compound & symmetry & functional & result & measured \\
\hline
PdLaGe & Imm2 & a learned potential, quasi-harmonic to first order, on a structure that the potential relaxed and DFT didn't & orientationally averaged coefficient of linear thermal expansion α at 300 K from a machine-learned interatomic potential 10.0 ppm/K; average coefficient of linear thermal expansion between 300 and 1000 K from a machine-learned interatomic potential 10.3 ppm/K; mean Grüneisen constant at 300 K using a machine-learned force field 1.39; thermal pressure coefficient αK_T at 300 K (MLIP) 2.60 MPa/K; lattice thermal expansion coefficient (1/a)(da/dT) at 300 K with an ML potential 15.0 ppm/K; b-axis CTE at 300 K (ML potential) 9.7 ppm/K & - \\
TaTiYO6 & P312 & PET-OMAD, quasi-harmonic to first order (on a structure that the potential relaxed and DFT didn't) & orientationally averaged coefficient of linear thermal expansion α at 300 K from a machine-learned interatomic potential 6.7 ppm/K; average coefficient of linear thermal expansion between 300 and 1000 K from a machine-learned interatomic potential 7.9 ppm/K; lattice thermal expansion coefficient (1/a)(da/dT) at 300 K with an ML potential 5.8 ppm/K; b-axis CTE at 300 K (ML potential) 5.8 ppm/K; thermal expansion coefficient along the c axis at 300 K from a machine-learned potential 8.4 ppm/K & - \\
MgCa3 & Pm-3m & PET-OMAD, quasi-harmonic to first order (on a structure that the potential relaxed and DFT didn't) & orientationally averaged coefficient of linear thermal expansion α at 300 K from a machine-learned interatomic potential 26.1 ppm/K; mean Grüneisen constant at 300 K using a machine-learned force field 1.34; lattice thermal expansion coefficient (1/a)(da/dT) at 300 K with an ML potential 26.1 ppm/K; b-axis CTE at 300 K (ML potential) 26.1 ppm/K; thermal expansion coefficient along the c axis at 300 K from a machine-learned potential 26.1 ppm/K & - \\
Cd14Cu3La2 & R-3m & a learned potential, quasi-harmonic to first order, on a structure that the potential relaxed and DFT didn't & orientationally averaged coefficient of linear thermal expansion α at 300 K from a machine-learned interatomic potential 18.8 ppm/K; mean Grüneisen constant at 300 K using a machine-learned force field 2.12; thermal pressure coefficient αK_T at 300 K (MLIP) 4.17 MPa/K; lattice thermal expansion coefficient (1/a)(da/dT) at 300 K with an ML potential 19.1 ppm/K; b-axis CTE at 300 K (ML potential) 19.1 ppm/K; thermal expansion coefficient along the c axis at 300 K from a machine-learned potential 18.0 ppm/K & - \\
In3HgCu2 & Pmma & a learned potential, quasi-harmonic to first order, on a structure that the potential relaxed and DFT didn't & orientationally averaged coefficient of linear thermal expansion α at 300 K from a machine-learned interatomic potential 19.8 ppm/K; mean Grüneisen constant at 300 K using a machine-learned force field 2.08; thermal pressure coefficient αK_T at 300 K (MLIP) 4.14 MPa/K; lattice thermal expansion coefficient (1/a)(da/dT) at 300 K with an ML potential 20.1 ppm/K; b-axis CTE at 300 K (ML potential) 19.8 ppm/K; thermal expansion coefficient along the c axis at 300 K from a machine-learned potential 19.5 ppm/K & - \\
Ga3Nb2Zr3B & P63/mcm & a learned potential, quasi-harmonic to first order, on a structure that the potential relaxed and DFT didn't & orientationally averaged coefficient of linear thermal expansion α at 300 K from a machine-learned interatomic potential 7.2 ppm/K; average coefficient of linear thermal expansion between 300 and 1000 K from a machine-learned interatomic potential 7.6 ppm/K; mean Grüneisen constant at 300 K using a machine-learned force field 1.40; thermal pressure coefficient αK_T at 300 K (MLIP) 3.10 MPa/K; lattice thermal expansion coefficient (1/a)(da/dT) at 300 K with an ML potential 8.3 ppm/K; b-axis CTE at 300 K (ML potential) 8.3 ppm/K & - \\
HT-CoLiO2 & - & PET-OMAD, quasi-harmonic to first order (on a structure that the potential relaxed and DFT didn't) & orientationally averaged coefficient of linear thermal expansion α at 300 K from a machine-learned interatomic potential 14.0 ppm/K; lattice thermal expansion coefficient (1/a)(da/dT) at 300 K with an ML potential 10.2 ppm/K; b-axis CTE at 300 K (ML potential) 10.2 ppm/K; thermal expansion coefficient along the c axis at 300 K from a machine-learned potential 21.5 ppm/K & linear thermal expansion coefficient 13 10⁻⁶/K (polycrystal, 95% dense, 323 to 673 K, dilatometry) \\
W3Nb & Fm-3m & PET-MAD, quasi-harmonic to first order, on a structure that the potential relaxed and DFT didn't & orientationally averaged coefficient of linear thermal expansion α at 300 K from a machine-learned interatomic potential 5.5 ppm/K; average coefficient of linear thermal expansion between 300 and 1000 K from a machine-learned interatomic potential 5.7 ppm/K; mean Grüneisen constant at 300 K using a machine-learned force field 1.38; thermal pressure coefficient αK_T at 300 K (MLIP) 3.31 MPa/K; lattice thermal expansion coefficient (1/a)(da/dT) at 300 K with an ML potential 5.5 ppm/K; b-axis CTE at 300 K (ML potential) 5.5 ppm/K & - \\
CrLaTeO6 & P-31c & a learned potential, quasi-harmonic to first order, on a structure that the potential relaxed and DFT didn't & orientationally averaged coefficient of linear thermal expansion α at 300 K from a machine-learned interatomic potential 3.9 ppm/K; average coefficient of linear thermal expansion between 300 and 1000 K from a machine-learned interatomic potential 5.1 ppm/K; mean Grüneisen constant at 300 K using a machine-learned force field 0.76; thermal pressure coefficient αK_T at 300 K (MLIP) 1.72 MPa/K; lattice thermal expansion coefficient (1/a)(da/dT) at 300 K with an ML potential 5.1 ppm/K; b-axis CTE at 300 K (ML potential) 5.1 ppm/K & - \\
In2Hg2PdCa & Pmma & a learned potential, quasi-harmonic to first order, on a structure that the potential relaxed and DFT didn't & orientationally averaged coefficient of linear thermal expansion α at 300 K from a machine-learned interatomic potential 20.6 ppm/K; mean Grüneisen constant at 300 K using a machine-learned force field 2.21; thermal pressure coefficient αK_T at 300 K (MLIP) 4.00 MPa/K; lattice thermal expansion coefficient (1/a)(da/dT) at 300 K with an ML potential 18.0 ppm/K; b-axis CTE at 300 K (ML potential) 17.7 ppm/K; thermal expansion coefficient along the c axis at 300 K from a machine-learned potential 26.0 ppm/K & - \\
FeRuO4 & Cmmm & PET-OMat, quasi-harmonic to first order (on a structure that the potential relaxed and DFT didn't) & orientationally averaged coefficient of linear thermal expansion α at 300 K from a machine-learned interatomic potential 6.3 ppm/K; average coefficient of linear thermal expansion between 300 and 1000 K from a machine-learned interatomic potential 7.9 ppm/K; mean Grüneisen constant at 300 K using a machine-learned force field 1.14; lattice thermal expansion coefficient (1/a)(da/dT) at 300 K with an ML potential 16.3 ppm/K; b-axis CTE at 300 K (ML potential) 6.7 ppm/K; thermal expansion coefficient along the c axis at 300 K from a machine-learned potential -3.9 ppm/K & - \\
IrSrSi3 & I4mm & PET-OMat, quasi-harmonic to first order (on a structure that the potential relaxed and DFT didn't) & orientationally averaged coefficient of linear thermal expansion α at 300 K from a machine-learned interatomic potential 9.0 ppm/K; average coefficient of linear thermal expansion between 300 and 1000 K from a machine-learned interatomic potential 9.7 ppm/K; mean Grüneisen constant at 300 K using a machine-learned force field 1.34; lattice thermal expansion coefficient (1/a)(da/dT) at 300 K with an ML potential 13.7 ppm/K; b-axis CTE at 300 K (ML potential) 13.7 ppm/K; thermal expansion coefficient along the c axis at 300 K from a machine-learned potential -0.5 ppm/K & - \\
Ni3ZnN & Pm-3m & PET-OMAD, quasi-harmonic to first order (on a structure that the potential relaxed and DFT didn't) & orientationally averaged coefficient of linear thermal expansion α at 300 K from a machine-learned interatomic potential 10.7 ppm/K; average coefficient of linear thermal expansion between 300 and 1000 K from a machine-learned interatomic potential 12.0 ppm/K; mean Grüneisen constant at 300 K using a machine-learned force field 1.89; lattice thermal expansion coefficient (1/a)(da/dT) at 300 K with an ML potential 10.7 ppm/K; b-axis CTE at 300 K (ML potential) 10.7 ppm/K; thermal expansion coefficient along the c axis at 300 K from a machine-learned potential 10.7 ppm/K & - \\
Mg4AgK3F12 & Im-3m & a learned potential, quasi-harmonic to first order, on a structure that the potential relaxed and DFT didn't & orientationally averaged coefficient of linear thermal expansion α at 300 K from a machine-learned interatomic potential 17.9 ppm/K; mean Grüneisen constant at 300 K using a machine-learned force field 1.49; thermal pressure coefficient αK_T at 300 K (MLIP) 4.27 MPa/K; lattice thermal expansion coefficient (1/a)(da/dT) at 300 K with an ML potential 17.9 ppm/K; b-axis CTE at 300 K (ML potential) 17.9 ppm/K; thermal expansion coefficient along the c axis at 300 K from a machine-learned potential 17.9 ppm/K & - \\
Ga3Mo2Zr3B & P63/mcm & a learned potential, quasi-harmonic to first order, on a structure that the potential relaxed and DFT didn't & orientationally averaged coefficient of linear thermal expansion α at 300 K from a machine-learned interatomic potential 6.9 ppm/K; average coefficient of linear thermal expansion between 300 and 1000 K from a machine-learned interatomic potential 7.4 ppm/K; mean Grüneisen constant at 300 K using a machine-learned force field 1.45; thermal pressure coefficient αK_T at 300 K (MLIP) 3.33 MPa/K; lattice thermal expansion coefficient (1/a)(da/dT) at 300 K with an ML potential 7.8 ppm/K; b-axis CTE at 300 K (ML potential) 7.8 ppm/K & - \\
La4Bi3 & I-43d & a learned potential, quasi-harmonic to first order, on a structure that the potential relaxed and DFT didn't & orientationally averaged coefficient of linear thermal expansion α at 300 K from a machine-learned interatomic potential 11.1 ppm/K; average coefficient of linear thermal expansion between 300 and 1000 K from a machine-learned interatomic potential 11.2 ppm/K; mean Grüneisen constant at 300 K using a machine-learned force field 1.56; thermal pressure coefficient αK_T at 300 K (MLIP) 1.92 MPa/K; lattice thermal expansion coefficient (1/a)(da/dT) at 300 K with an ML potential 11.1 ppm/K; b-axis CTE at 300 K (ML potential) 11.1 ppm/K & - \\